TbNaFr<sub>2</sub>I<sub>6</sub> (space group Fm-3m) / r2SCAN+rVV10 / volume per atom 44.8 Å³/atom
chalcopyrite ZnSnAs2 (space group I-42d) / r2SCAN+rVV10 / computed E<sub>gap</sub> 0.35 eV; vs measured: band gap 0.7 eV (polycrystal, thermal gap from Arrhenius slope of high-temperature conductivity)
TiPbO<sub>3</sub>(010) surface (space group P2/c), terminated by Pb over 2 O and Ti, from the bulk band edges / HSE / surface electron affinity (EA) 1.78 eV
CuCaSrGeSi<sub>2</sub>(111) surface (space group Fmmm), terminated by GeSi over SrCa / r²SCAN / vacuum work function 3.74 eV
SnCu<sub>6</sub>Sc<sub>12</sub> (space group Im-3) / r²SCAN / g(E<sub>F</sub>) 0.88 per eV per atom
D022 Al<sub>3</sub>Nb / r²SCAN / a-axis length 3.834 Å / c-axis length 8.578 Å / D<sub>calc</sub> 4.579 g cm⁻³ / mean nearest-neighbor separation 2.711 Å / mean Al–neighbor distance (12 nearest neighbors) 2.821 Å; vs measured: a = 3.841, c = 8.641 Å; Al3Nb (DO22, I4/mmm): density 4.5 g/cm³ (approximate)
ordered inverse spinel TiZn<sub>2</sub>O<sub>4</sub>, Al substituting for Ti (Al<sub>Ti</sub>) / HSE / transition level ε(-1/+1) measured from the VBM 0.83 eV / transition level ε(-1/+1) measured down from the CBM 3.33 eV
ZnO (space group F-43m), F substituting for O (F<sub>O</sub>), defect formation energy minimized over growth conditions / r2SCAN with HSE06 band edges (remark: further charges may be stable) / ΔH<sub>f</sub> (E<sub>F</sub> = E<sub>VBM</sub> + E<sub>g</sub>/2) -0.81 eV
CdTl<sub>2</sub>Cl<sub>4</sub> (space group Pbam) / r2SCAN+rVV10 / C<sub>11</sub> 40.7 GPa / C<sub>12</sub> 19.0 GPa / C<sub>13</sub> 18.1 GPa / C<sub>22</sub> 30.3 GPa / C<sub>23</sub> 13.9 GPa / C<sub>33</sub> 34.0 GPa
Zn<sub>7</sub>Ru (space group Fm-3m) / PET-OMat-S (machine-learned potential) / volume per atom 14.4 Å³/atom
ilmenite-type MgGeO3 (space group R-3) / r²SCAN / mean coefficient of linear thermal expansion at 1000 K 10.0 ppm/°C / mean coefficient of linear thermal expansion at 1300 K 10.1 ppm/°C
full-Heusler Ni2HfSn (space group Fm-3m) / BEEF-vdW / formation energy -0.47 eV/atom
Al<sub>2</sub>ZnNiIr<sub>2</sub>Zr<sub>3</sub>(010) surface (space group Amm2), slab thickness = 6.1 Å / r²SCAN / vacuum work function 3.74 eV
Mn2CoSi3 (space group Cmmm) / PET-OMat-S (machine-learned potential) (remark: not the ground state) / G<sub>Hill</sub> 82.03 GPa / E<sub>VRH</sub> 209.3 GPa / Poisson's ratio (Hill) 0.276 / aggregate compressional wave velocity V<sub>P</sub> 7.074 km s⁻¹ / polycrystalline shear wave velocity 3.936 km s⁻¹ / θ<sub>D</sub> from elastic constants 551.8 K
CsRbPdSe2 (space group Imm2), (010) surface, 11.4 Å film / TM / surface ionization energy 3.85 eV
Mn<sub>2</sub>MgAg<sub>2</sub>O<sub>6</sub> (space group R-3) / HSE / computed minimum direct energy gap 2.65 eV
YAcC<sub>3</sub>N<sub>6</sub> (space group R3) / HSE / computed E<sub>gap</sub> 4.95 eV
Sr4P2Te (space group Fd-3m) / r2SCAN+rVV10 / average Bader volume of Sr 23.8 Å3 / average Bader volume of P 51.5 Å3 / average Bader volume of Te 77.0 Å3
Am<sub>3</sub>CeO<sub>8</sub> (space group R-3m) / r²SCAN / total spin magnetization with SOC 14.51 μB per formula unit
Ba2Cu2AlF12 (space group P-1) / r²SCAN / C<sub>24</sub> 0.3 GPa / C<sub>25</sub> 0.6 GPa / C<sub>26</sub> -3.4 GPa / C<sub>34</sub> -2.6 GPa / C<sub>35</sub> -4.2 GPa / C<sub>36</sub> -3.4 GPa
Al<sub>2</sub>ZnTa (space group I4/mmm) / SevenNet-l3i5 (machine-learned potential) / lowest Γ-point phonon frequency excluding acoustic modes (imaginary reported as negative) 100.7 cm^-1
CsYBe2F8 (space group R32) / r²SCAN / m* of holes parallel to the (001) plane 30 m_e / m*<sub>h</sub>,∥c 14 m_e
NbOF<sub>3</sub> (space group P4<sub>2</sub>/mnm) / r2SCAN+rVV10 / effective mass of electrons 1.10 m_e
NbScN<sub>2</sub> (space group R-3m) / r²SCAN / volume per atom 10.9 Å³/atom